At the r2SCAN meta-GGA level, ZnSeO$_3$ [P2$_1$/c, No. 14] (at 300 K) shows a size of cubic forces relative to harmonic forces in per cent for classical thermal motion of 16, a four-phonon percentage of the total scattering rate of heat-carrying phonons of 14 and an off-diagonal contribution to lattice thermal conductivity in percent of 10.

According to r2SCAN meta-GGA, half-Heusler HfIrSb (at 300 K) has a phonon thermal conductivity of 22 W/(m·K), a lattice thermal conductivity κ$_{pure}$ of isotopically pure material of 22 W/(m·K), a polycrystalline lattice thermal conductivity (100 nm grain size) of 13 W/(m·K), a thermal diffusivity of the lattice of 11 mm²/s, a C$_V$ per unit volume of 1.91 MJ/(m³ K) and a heat-capacity-weighted mean anharmonic linewidth relative to frequency (%) of 0.27.

According to r2SCAN+rVV10, PdGeSeS$_2$ [C2/m, No. 12] has a r.m.s. amplitude of vibration of selenium parallel to the a axis at 298 K of 0.137 Å, an RMS atomic displacement (Se, b axis, 298 K) of 0.091 Å, a square root of the c-axis mean-square displacement (MSD) of Se at 298 K of 0.106 Å, a r.m.s. amplitude of vibration of sulfur parallel to the a axis at 298 K of 0.152 Å, an RMS atomic displacement (S, b axis, 298 K) of 0.090 Å and a square root of the c-axis mean-square displacement (MSD) of S at 298 K of 0.113 Å.

According to PET-OMat-S (machine-learned potential), Mo2Pt2Se5Te3 [Pm] (remark: doubtful: it includes the strain energy of another functional's geometry) has an E$_{form}$ of -0.24 eV per atom.

According to DFT-LDA, CaF2-type PtAl$_2$ has a volume of 16.7 Å³ per atom. Experiment gives it a volume of 17.20 Å³/atom (diffraction).

According to r2SCAN meta-GGA, an YFeC(100) slab [P4$_2$/mmc, No. 131] has a γ$_{surf}$ of 2.21 J m⁻².

According to TASK, vacancy-ordered double perovskite Rb$_2$SeBr$_6$ has a harmonic mean of the directional hole effective masses of 2.206 m_0.

According to r2SCAN meta-GGA, Hf$_2$Ni$_3$Au [P4mm, No. 99] has a volume-normalised absorption cross-section of a small spherical particle in water over 400–700 nm of 8.4 μm²/μm³ and a volume-normalised absorption cross-section of a small spherical particle in water over 700–1350 nm of 7.6 μm²/μm³.

According to r2SCAN meta-GGA, La$_4$C$_7$ [P2$_1$/c, No. 14] has a bulk modulus B$_0$ of 97 GPa.

At the r2SCAN+rVV10 level, glassy 30.7Al$_2$O$_3$–27.5SiO$_2$–24.8HfO$_2$–17TiO$_2$ (mol%) (remark: a learned potential made the glass) shows an optical relative permittivity ε$_{opt}$ of 3.24 and a zero-frequency dielectric constant of 10.2.

According to GGA-PBEsol, the (10-11) surface of BaGa3 [P63/mmc] (3.6 Å film) has a vacuum work function of 3.78 eV.

At the r2SCAN+U level, LiFeGe2O6 [C2/c] shows a 1D u$_{rms}$(Li) at 0 K of 0.095 Å, a 1D u$_{rms}$(Fe) at 0 K of 0.039 Å, a 1D u$_{rms}$(Ge) at 0 K of 0.036 Å and a 1D u$_{rms}$(O) at 0 K of 0.055 Å.